Calculated properties

| Formula | Space group | Case | Functional | Remark | Result | experimental value |
|---|---|---|---|---|---|---|
| K₂HfTeO₆ | Fm3̄m | -1.2% [001] uniaxial strain | r²SCAN+D3(BJ) | - | calculated bandgap energy 3.39 eV | - |
| amorphous Sb40Ge6Te54 | - | - | r²SCAN+rVV10 | a learned potential made the glass; this method failed its lab check; its conductivities tend to be low | thermal conductivity at 100 K from Allen-Feldman theory 0.142 W m⁻¹ K⁻¹; thermal conductivity at 150 K from Allen-Feldman theory 0.148 W m⁻¹ K⁻¹; thermal conductivity at 200 K from Allen-Feldman theory 0.150 W m⁻¹ K⁻¹; thermal conductivity at 250 K from Allen-Feldman theory 0.152 W m⁻¹ K⁻¹; thermal conductivity at 400 K from Allen-Feldman theory 0.153 W m⁻¹ K⁻¹; thermal conductivity at 500 K from Allen-Feldman theory 0.153 W m⁻¹ K⁻¹ | - |
| MgRh₃B | C2 | Cu-for-Mg substitution (Cu_Mg), 1 in every 6 substituted | hybrid DFT (HSE06) | - | substitutional energy 1.45 eV | - |
| CuZn2Ga | Pmmn | - | DFT (r2SCAN) | - | Cu 3d electron count per atom (filled states) 9.8; occupied Cu 3d band center relative to the Fermi level -3.78 eV; Zn 3d electron count per atom (filled states) 10; occupied Zn 3d band center relative to the Fermi level -8.13 eV; Ga 4s electron count per atom (filled states) 1.6; occupied Ga 4s band center relative to the Fermi level -6.82 eV | - |
| NaLi₂Bi | Fm3̄m | - | r²SCAN shifted to the HSE06 gap+SOC | - | linear absorption coefficient (direct transitions, 589 nm) 11 per μm; ideal solar cell efficiency for a 0.5 μm thick absorber with direct absorption only 2.8 % | - |
| LaNiPdGa₂ | P4/nmm | - | DFT (r2SCAN) | - | ρλ product along the least favorable axis 28.1 ×10⁻¹⁶ Ω m² | - |
| Se(101̄0)/monoclinic BiVO₄(111̄) heterojunction, fit 2 | - | - | r²SCAN+rVV10 with HSE06 band edges | - | VBM of the film relative to the substrate 1.03 eV; CBM of the film relative to the substrate -0.529 eV | - |
| TiPdCuIn | F4̄3m | - | DFT-PBEsol | - | cell volume per atom 15.4 A^3/atom | - |
| BaCuO2 | Cmcm | - | DFT (r2SCAN) | - | Cu–O nearest-neighbor distance 1.96 Å; Ba–O nearest-neighbor distance 2.74 Å | - |
| non-crystalline Si₀.₅₂Y₀.₂₈B₀.₂O₀.₇₃₈N₀.₆₈₁ | - | - | r²SCAN+rVV10 | a learned potential made the glass | high-frequency dielectric constant 3.52; static permittivity ε_s 10.4 | - |
| MgCrTi(PO₄)₃ | R3c | (101̄0) surface | HSE06, as a correction to r²SCAN+U+rVV10 | - | surface IP (HSE06) 9.66 eV; depth of the HSE06 conduction band edge below the vacuum level at the most stable surface 5.85 eV | - |
| ordered In₀.₅Ga₀.₅As₀.₅P₀.₅ | R3m | 300 K | r²SCAN+rVV10 | - | lattice thermal conductivity κ_L in the a direction 23 W m⁻¹ K⁻¹; lattice thermal conductivity along [010] 23 W m⁻¹ K⁻¹; lattice thermal conductivity κ_l in the c direction 20 W m⁻¹ K⁻¹ | - |
| Pd₇Se₂ | P2₁/c | - | PBEsol+DMFT at 600 K with a fixed double counting | - | relative DMFT spectral weight of the magnetic ions at the poorer gap edge (taken as 0 for no gap or a gap set by a wide band) 0.00 % | - |
| Sr2SnO4 | P42/ncm | +3.6% biaxial strain in the (001) plane, other dimensions held | DFT (r2SCAN) | - | CBM effective mass 0.40 mₑ | - |
| Ra₂MgSb₂ | Ibam | neutral Sb vacancy (V_Sb), supercell size: 30 atoms, reference: pure elements | PET-MAD-S 1.6 (machine-learned potential) | - | energy of formation 3.42 eV | - |
| Zn2Y2Cu2As3P | Cm | +1% biaxial strain in the (001) plane | DFT (r2SCAN) | doubtful: the gap is so narrow that the bands may be crossed or inverted | calculated min. direct gap 0.283 eV | - |
| ordered Ba₁.₅Sr₀.₅PN₃ | P3̄m1 | - | DFT (r2SCAN) | elastically unstable | elastic constant C11 146 GPa; elastic constant C12 60.4 GPa; elastic constant C13 44.3 GPa; elastic constant C33 78.1 GPa; elastic constant C44 -32.8 GPa; elastic constant C14 -2.7 GPa | - |
| IrCu | R3̄m | - | optB88-vdW | - | (ρλ)_ab 5.137 10⁻¹⁶ Ω m²; ρλ along the c-axis 6.495 10⁻¹⁶ Ω m² | - |
| Al₆(BO₃)₅F₃ | P6₃/m | mobile electrons | r²SCAN+SOC | - | thermoelectric power at 900 K and a carrier density of 1e+18 cm⁻³ -570 uV/K; thermoelectric power at 900 K and a carrier density of 1e+19 cm⁻³ -372 uV/K; thermoelectric power at 900 K and a carrier density of 1e+20 cm⁻³ -184 uV/K | - |
| Sc₃Pu(BO₃)₄ | C2 | - | r²SCAN shifted to the HSE06 gap | - | 589 nm refractive index along an indicatrix axis inclined at 52° to a 1.75; index of refraction for b-polarized light (589 nm) 1.80; refractive index n for 589 nm light polarised at 29° to the c axis 1.82 | - |
| TlGdS₂ | R3̄m | - | r²SCAN+rVV10 | - | vibrational Helmholtz free energy at 50 K 25 meV atom⁻¹; vibrational Helmholtz free energy at 100 K 18 meV atom⁻¹; vibrational Helmholtz free energy at 298 K -45 meV atom⁻¹; vibrational Helmholtz free energy at 600 K -202 meV atom⁻¹; vibrational Helmholtz free energy at 1000 K -469 meV atom⁻¹ | - |
| IrPdNi2Si2 | P4mm | - | hybrid DFT (HSE06) | - | lowest ω_opt(Γ) (< 0 if imaginary) 119.3 cm^-1 | - |
| Au8In | I4/mmm | - | DFT (r2SCAN) | - | ⟨ε_2^inter⟩ (800–2500 nm) 16 | - |
| Rb₄HClBr₂ | P2/m | - | DFT (r2SCAN) | - | Hill-averaged shear modulus G_H 7.35 GPa; VRH-averaged elastic modulus E 18.69 GPa; VRH Poisson's ratio 0.272; polycrystalline longitudinal elastic wave velocity v_l 2.791 km s⁻¹; transverse wave speed c_T in a polycrystalline solid 1.562 km s⁻¹ | - |
| AgCrTiS₄ | Cm | - | DFT (r2SCAN) | - | G 21.5 GPa; Young's modulus (Y) 57.7 GPa; Poisson's ratio 0.34; volumetric mass density 4.21 g/cm³; bulk modulus 57.4 GPa; universal anisotropy index A^U 4.9 | - |
| BaAl₂Te₄ | P4/nbm | mobile electrons | r²SCAN+SOC | - | maximum power factor divided by relaxation time at 300 K with a Seebeck coefficient magnitude of at least 100 μV/K 2.3 ×10¹⁰ W/(m K² s); maximum power factor divided by relaxation time at 600 K with a Seebeck coefficient magnitude of at least 100 μV/K 8.7 ×10¹⁰ W/(m K² s) | - |
| YAl2 | Fd-3m | - | DFT (r2SCAN) | - | formation energy from the elements -0.58 eV/atom | formation enthalpy = -160 kJ/mol (at 298 K, by high-temperature Calvet calorimetry) |
| SrBiFeTiO6 | Pc | - | r²SCAN+U | - | total magnetic moment per atom 0.00 μ_B/atom | - |
| scheelite LLF | - | (101) surface, film 9.2 angstroms in thickness | PET-MAD-S 1.6 (machine-learned potential) | doubtful: the cell's symmetry or starting geometry may have kept it from a lower structure | surface energy 1.14 J/m2 | - |
| YCo₂ | P6/mmm | - | DFT (r2SCAN) | - | absorption cross section per particle volume (C_abs/V) for a small sphere immersed in water, 400 to 700 nm 11 μm²/μm³; absorption cross section per particle volume (C_abs/V) for a small sphere immersed in water, 700 to 1350 nm 4.0 μm²/μm³ | - |
| Mg₆Ir | Cmcm | - | DFT (r2SCAN) | - | optical dielectric constant (real part, 633 nm) -12; optical dielectric constant (imaginary part, 633 nm) 17 | - |
| Ti₆CoZn | I4/mmm | - | PET-OMat-S (machine-learned potential) | - | B_0 116 GPa | - |